glassy Al₀.₆₇Hf₀.₁₇La₀.₁₆O₀.₇₆N₀.₅₅ by r2SCAN+rVV10 (remark: a learned potential made the glass) → mass per unit volume 5.134 g/cm³, Young's modulus 143.831 GPa, cation coordination number (mean) 4.806, average nearest-neighbor bond length 2.054 angstrom, per-atom formation energy -2.535 eV/atom
TaRuAs (F-43m) by PET-MAD-S 1.6+D3(BJ) (machine-learned potential) → GH 71.16 GPa, VRH Young's modulus 190.8 GPa, second-order elastic constant C11 277.1 GPa, second-order elastic constant C12 161.2 GPa, second-order elastic constant C44 81.61 GPa, Poisson's ratio (Voigt–Reuss–Hill average) 0.341
Y₈Co₄PdSi₄H₃I₇ (Cm, #8) by r2SCAN meta-GGA → crystal density 5.03 g/cm³, cohesion energy 4.26 eV/atom, N(EF) 0.236 per eV per atom
K₂Na₂Sm₄Nb₂O₁₃ (C2/c, #15) by r2SCAN meta-GGA → electron m* (∥ c) 11 m0, b-axis electron effective mass 22 m0
P63/mmc Tb(0001) on R-3m Ba3Nb2O8(01-15), fit 2 by r2SCAN+rVV10 (remark: this method failed a lab check: work of separation) → ideal work of separation 1.63 J m⁻²
BP(110) covered by Ag₂ZnSnS₄(001) by r2SCAN+rVV10 → ideal work of separation 0.57 J m⁻², shortest interatomic distance across the interface 2.34 angstrom, interfacial dipole shift 0.01 eV
Os₂Fe₄GaSn (Amm2, #38), under biaxial strain of +2.4% in the (010) plane, other dimensions fixed by DFT (PBEsol) → electronic density of states near the Fermi level (within about 0.2 eV) 0.902 states/eV per atom, spin polarization near the Fermi level -7.85 %, maximum spin magnetic moment on a single atom 2.365 Bohr magnetons, energy difference ΔE with respect to the unstrained lattice 19.51 meV atom⁻¹, mean biaxial stress (tension positive) 9.413 GPa
Sr4GaRuO8 (Cmmm), at 300 K by r2SCAN meta-GGA → median mean free path of heat carriers 27 nm, median group speed of heat-conducting phonon modes 3.2 km/s, median relaxation time τ of the heat carriers 8.3 ps
InP0.378Sb0.622 (F-43m), random alloy by HSE06 hybrid DFT → calculated E_gap with SO coupling 0.34 eV, calculated Eg bowing factor 1.13 eV
Lu₂GeO₅ (Pnma, #62) by r2SCAN meta-GGA → mass-specific isochoric heat capacity at 298 K 0.303 J g⁻¹ K⁻¹
La₄Ti₃O₁₂ (R-3, #148) by HSEsol → calculated bandgap energy 4.60 eV [measured: band gap = 3.95 eV (powder, diffuse reflectance onset)]
M'-LuTaO₄ (P2/c, #13), Ta interstitial (Taᵢ) by r2SCAN with HSE06 band edges → (5+/4+) thermodynamic transition level above the valence band edge 3.01 eV, (5+/4+) thermodynamic transition level below the conduction band edge 2.74 eV, (4+/3+) thermodynamic transition level above the valence band edge 3.12 eV, (4+/3+) thermodynamic transition level below the conduction band edge 2.63 eV, (3+/2+) thermodynamic transition level above the valence band edge 3.57 eV, (3+/2+) thermodynamic transition level below the conduction band edge 2.18 eV
KBa₈Cu₈P₈ (R3m, #160) by r2SCAN+rVV10 → E_exfol 32.6 meV/Å², E_exf (no vdW term) 25.6 meV/Å²
AgInGa₄Te₈ (C2, #5), n-type carriers by HSE06+SOC → largest ratio of power factor to scattering time at 300 K 3.3 ×10¹⁰ W/(m K² s), largest ratio of power factor to scattering time at 600 K 9.7 ×10¹⁰ W/(m K² s), largest ratio of power factor to scattering time at 900 K 18 ×10¹⁰ W/(m K² s)
WFe₄Rh (F-43m, #216) by r2SCAN meta-GGA → tungsten 5d density of states at the Fermi energy per eV per tungsten atom 0.77, iron 3d density of states at the Fermi energy per eV per iron atom 0.52, rhodium 4d density of states at the Fermi energy per eV per rhodium atom 0.49
V3Cr2Al (P4/mmm) by r2SCAN meta-GGA → DOS at the Fermi level 0.68 per eV per atom